r2SCAN gives cubic Ti6Ga2C (Fm-3m) (remark: doubtful) a volume per atom of 15.2 A^3/atom.
r2SCAN+rVV10 gives Rb3ClF2 (Immm) an E_form of -2.67 eV atom⁻¹.
HSE06 predicts that interstitial H adjacent to Se at a substitutional site (H_i–Se_Si) in silicon-I has a net magnetic moment of the defect with charge +1 of 0 μ_B and a net magnetic moment of the defect with charge 0 of 1 μ_B.
r2SCAN gives Sr4GaSn3 (Pmm2) an imaginary dielectric function ε2 (interband only) at 3 eV of 11 and an imaginary dielectric function ε2 (interband only) at 5 eV of 5.2.
HSE06 predicts that CrB-type ScSi (Cmcm) (at 7.5 GPa) has a D(E) averaged from about 0.2 eV below to about 0.2 eV above EF of 0.382 states/eV per atom and a mean Fermi velocity ⟨vF⟩ of 5.886 10⁵ m/s.
HSE06 gives tetragonal ordered Mg0.5Zn0.5Se (P-4m2) (+2.25% biaxial strain in the (001) plane) a calculated lowest direct bandgap of 2.731 eV.
r2SCAN+U predicts that Ag4Ni3Sb2O10 (C2/m) has a ΔE_hull of 0.0 meV per atom, a D_calc of 6.62 g/cm^3 and a SOC-corrected formation energy of -1.125 eV atom⁻¹.
r2SCAN+U shifted to the HSE06 gap gives K3Ni2PaO6 (C2/m) a lowest photon energy with direct absorption coefficient α_dir ≥ 1 μm⁻¹ of 5.05 eV, a calculated absorption onset relative to the band gap of 0.26 eV, a lowest photon energy with direct absorption coefficient α_dir ≥ 10 μm⁻¹ of 5.76 eV, a direct contribution to the absorption coefficient at 589 nm of 0.00 per μm and an ideal solar cell efficiency for a 0.5 μm thick absorber with direct absorption only of 0.0 %.
r2SCAN gives the interface of CoSi2(001) on Si(001), with half a plane of Co (remark: an idealized interface; this method failed its lab check) an electron SBH of 0.59 eV and a p-type Schottky barrier height of 0.19 eV.
When unstrained NiTi (P-3) is measured, the volume is 13.66 Å³/atom (diffraction). PBEsol gives R-phase NiTi (P-3) (+1% biaxial strain in the (0001) plane) a volume per atom of 13.2 A^3/atom.
TM gives rhombohedral RuIr3(11-20) surface (R-3m) (4.0 Å film) a vacuum work function of 4.79 eV.
r2SCAN gives tetragonal WMo2Mn5B2 (P4/mbm) a magnetic moment per atom of 0.07 μ_B/atom.
r2SCAN+rVV10 predicts that BaGaAlSe4 (P4/nbm) (remark: without LO-TO splitting) has an ω_max(Γ) of 397 cm^-1.
r2SCAN and HSE06 predicts that tetragonal Ba2MnSe2F2 (P-4m2) (remark: signs depend on the cell's orientation) has a piezoelectric stress coefficient e15 of 0.07 C m⁻² and a piezoelectric stress coefficient e31 of 0.11 C m⁻².
r2SCAN gives orthorhombic ScVSb(100) surface (Pnma) (10.7 Å film) (remark: doubtful: the cells may be in different spin or electronic states, so their differences needn't come from the stated change) a surface energy σ of 1.58 J/m².
r2SCAN+rVV10 predicts that the La2Zr2O7(110) [Fd-3m]/CuI(110) [F-43m] interface has a work of separation of 0.408 J/m², a shortest nearest-neighbour distance across the interface of 1.91 Å and an interfacial dipole shift of -1.10 eV.
r2SCAN gives hexagonal ZrCuP (P-6m2) a density of states at the Fermi energy of 0.11 per eV per atom.
r2SCAN+rVV10 predicts that amorphous Zr14.1Hf13.8Al7.4O60.1N4.5 (remark: a learned potential made the glass) has a harmonic cV at 500 K of 0.443 kJ/(kg K) and a harmonic cV at 600 K of 0.459 kJ/(kg K).
r2SCAN predicts that orthorhombic ordered Mg0.25Cd0.5Zn0.25S (Pmm2) has a D_calc of 3.971 g/cm^3, an avg. NN distance rNN of 2.419 Å, a lattice parameter a of 4.018 Å, a unit-cell edge length b of 8.058 Å, a c of 5.717 Å and an average of the 4 shortest interatomic distances from the S site of 2.470 Å.
r2SCAN gives TiPd6Cu2 (C2/m) an E_form of -0.33 eV atom⁻¹.
r2SCAN gives orthorhombic Y3MgN (Cmmm) a reflectance dip wavelength of 700 nm and a reflectance at the local minimum of the reflection spectrum of 41 %.
SOGGA gives orthorhombic ordered Sn0.5Ge0.5 (Imm2) a wavenumber of the lowest-lying optical phonon at the Brillouin zone centre (negative if imaginary) of 30.28 cm^-1.
r2SCAN gives SrAgZnGa2 (I-4m2) a C11 of 106 GPa, a C12 of 23.4 GPa, a C13 of 50.0 GPa, a C33 of 90.1 GPa, a C44 of 31.5 GPa and a C66 of 21.6 GPa.
r2SCAN with HSE06 band edges gives an AlHf electrode on amorphous SiO2 (remark: a learned potential made the glass; doubtful) a Schottky barrier height for holes of 5.30 eV.
r2SCAN predicts that orthorhombic K2Pt(CN)4 (potassium tetracyanoplatinate(II)) (Pccn) has a conduction-band effective mass of 0.76 mₑ.
r2SCAN shifted to the HSE06 gap gives monoclinic LiBa2TcN4 (P21/m) a refractive index nb at 589 nm of 2.57, a refractive index at 589 nm in a direction 5° from the a axis of 2.61 and a refractive index (589 nm, nearly ⊥ ab plane) of 2.65.
r2SCAN predicts that hexagonal Zr6AgTe2 (P-62m) has a ⟨V_Bader⟩(Zr) of 18.9 Å3, a ⟨V_Bader⟩(Ag) of 25.4 Å3 and a ⟨V_Bader⟩(Te) of 30.9 Å3.
r2SCAN predicts that monoclinic ErAgW2O8 (C2/m) (at 600 K) has a phonon frequency below which 50% of the heat is carried of 60 cm^-1 and a phonon frequency below which 90% of the heat is carried of 668 cm^-1.
r2SCAN gives Ca4O(PO4)2 (P21) (remark: signs depend on the cell's orientation) a piezoelectric strain constant d34 of -1.6 pC/N and a piezoelectric strain constant d36 of 1.1 pC/N.
WC gives cubic ordered In0.25Al0.75P (P-43m) a calculated lowest direct bandgap of 1.666 eV.
r2SCAN predicts that rhombohedral NbSb3(PO4)6 (R3) has a maximum Pockels coefficient r_max of 1.74 pm/V, a maximum electro-optic figure of merit n³r of 10.0 pm/V and a max. EO figure of merit n³r/εr (εr parallel to the field) of 0.93 pm/V.
r2SCAN+U+rVV10 predicts that SrMn3Br8 (R-3m) has an average Bader charge of Sr of 1.56 e, an average Bader charge of Mn of 1.36 e and an average Bader charge of Br of -0.70 e.